In the lab, ScB2 (P6/mmm) shows a resistivity of 15 μΩ cm (295 K) and a resistivity of 55 μΩ cm (293 K, approximate, read from a figure). Calculations on AlB2-type scandium diboride with DFT-r2SCAN yield a resistivity at 300 K (a) of 8.4 μΩ cm and a resistivity at 300 K (c) of 9.3 μΩ cm. Calculations on Sc4PdPt2Zn in R-3m with DFT-r2SCAN yield a resistivity at 300 K (a) of 26 μΩ cm and a resistivity at 300 K (c) of 31 μΩ cm. With DFT-r2SCAN, we obtain for HoAuAl in Pnma a resistivity at 300 K (a) of 67 μΩ cm, a resistivity at 300 K (b) of 26 μΩ cm and a resistivity at 300 K (c) of 52 μΩ cm. With DFT-r2SCAN, we obtain for CaZnGa3 in I-4m2 a resistivity at 300 K (a) of 10 μΩ cm and a resistivity at 300 K (c) of 30 μΩ cm. With DFT-r2SCAN, we obtain for ScMgPd2 in P4/mmm a resistivity at 300 K (a) of 9.0 μΩ cm and a resistivity at 300 K (c) of 7.9 μΩ cm. Calculations on Pd5AgP in P4/mmm with DFT-r2SCAN yield a resistivity at 300 K (a) of 9.1 μΩ cm and a resistivity at 300 K (c) of 11 μΩ cm. With DFT-r2SCAN, we obtain for Ba2PdPtIn4 in Amm2 a resistivity at 300 K (a) of 27 μΩ cm, a resistivity at 300 K (b) of 30 μΩ cm and a resistivity at 300 K (c) of 36 μΩ cm. With DFT-r2SCAN, we obtain for CaPtSi3 in I4mm a resistivity at 300 K (a) of 22 μΩ cm and a resistivity at 300 K (c) of 28 μΩ cm. With DFT-r2SCAN, we obtain for Ca2NiSi3 in Fmmm a resistivity at 300 K (a) of 23 μΩ cm, a resistivity at 300 K (b) of 65 μΩ cm and a resistivity at 300 K (c) of 19 μΩ cm. Calculations on Sb2Te in Cmcm with PBEsol+SOC yield a resistivity at 300 K (a) of 23 μΩ cm, a resistivity at 300 K (b) of 17 μΩ cm and a resistivity at 300 K (c) of 26 μΩ cm.